Formula, Space group, Case, Functional, Calculated band gap [eV], measured
Sr2ZnTeO6, No. 12, -, DD-r²SCANH with spin-orbit coupling, 4.69, "band gap = 4.14 eV (powder, 298 K, diffuse reflectance)"
CaRe2O8, No. 126, -, HSE06 hybrid DFT, 5.74, -
Na2Cu2ZrS4, No. 12, -, HSE06 hybrid DFT, 0.68, -
WI4Cl2, No. 2, -, HSE06 hybrid DFT, 0.30, -
SrGa2IBr5, No. 19, -, HSE06 hybrid DFT, 4.20, -
CsCl-type CsAu, Pm-3m, -, GGA-PBE, 1.08, optical gap = 2.6 eV (optical absorption)
YHfB8, Cmmm, -, r2SCAN meta-GGA, 0.00, -
MgSn2F6, No. 225, -, HSE06 hybrid DFT, 4.13, -
Mg2TiSiO6, No. 146, -, r2SCAN meta-GGA, 3.92, -
zinc-blende BP, -, at 8 GPa, DFT-LDA, 1.10, BP (F-43m) at ambient pressure: band gap = 2.0 eV (298 K)
SnSi2C3, Cm, +1.5% biaxial strain in the (001) plane, GGA-PBE, 1.05, -
chalcopyrite CuInS2, No. 122, -, GGA-PBEsol, 0.00, "band gap = 1.55 eV (chalcopyrite, single crystal, 4.2 K, photoluminescence)"
Pb3BiSb5Te12, -, isolated sheet, r²SCAN+rVV10, 1.04, -
α-MgPd3, -, -, r2SCAN meta-GGA, 0.00, -
Al2PAs, No. 9, -, HSE06@PBE, 2.13, -
pyrite-type ZnSe2, -, -, GGA-PBE, 0.72, -
PbSnO3, No. 161, -, HSE06 hybrid DFT, 2.80, "PbSnO3 (Fd-3m): band gap = 2.8 eV (powder, UV-vis diffuse reflectance)"
CsZnAs, No. 194, -, DD-RSH-CAM with spin-orbit coupling, 1.20, -
Cu6SbAsS8, No. 6, +2.4% biaxial strain in the (100) plane, DFT-LDA, 0.00, -
WSeBr, F-43m, -, HSE06 hybrid DFT, 1.82, -
rutile-type SiO2, -, +2% uniaxial strain along [110], HSE06@PBE, 7.34, "unstrained SiO2 (P42/mnm): optical gap = 8.75 eV (single crystal, 290 K, optical absorption threshold)"
PbNi(CN)4, No. 13, -, HSE06 hybrid DFT, 3.68, -
CdP8Te, Pc, -, r²SCAN+rVV10, 0.15, -
KBiTe2, No. 166, -, GGA-PBE, 1.07, -
InGaAsSb, No. 156, -2.4% biaxial strain in the (0001) plane, GGA-PBE, 0.00, -
Rb2NaRhF6, No. 225, -, HSE06 hybrid DFT, 4.48, -
InAlP2, P3m1, -4.5% biaxial strain in the (0001) plane, GW (G0W0 from PBE), 1.64, "Al0.5In0.5P (alloy, F-43m): smallest direct gap = 2.69 eV (film, 5 K)"
alpha-Si3N4, No. 159, +1% biaxial strain in the (0001) plane, RPBE, 4.57, "unstrained Si3N4 (P31c): optical gap = 5.6 eV (powder, diffuse reflectance edge)"
HfSe2S, P21/m, -, HSE06+D3, 0.89, -
Ba4Cu3ScO8, No. 139, -, r²SCANh, 2.24, -
GaAlN2, No. 123, -, optB88-vdW, 0.90, -
Ca2PdIn, No. 225, -, r2SCAN meta-GGA, 0.00, -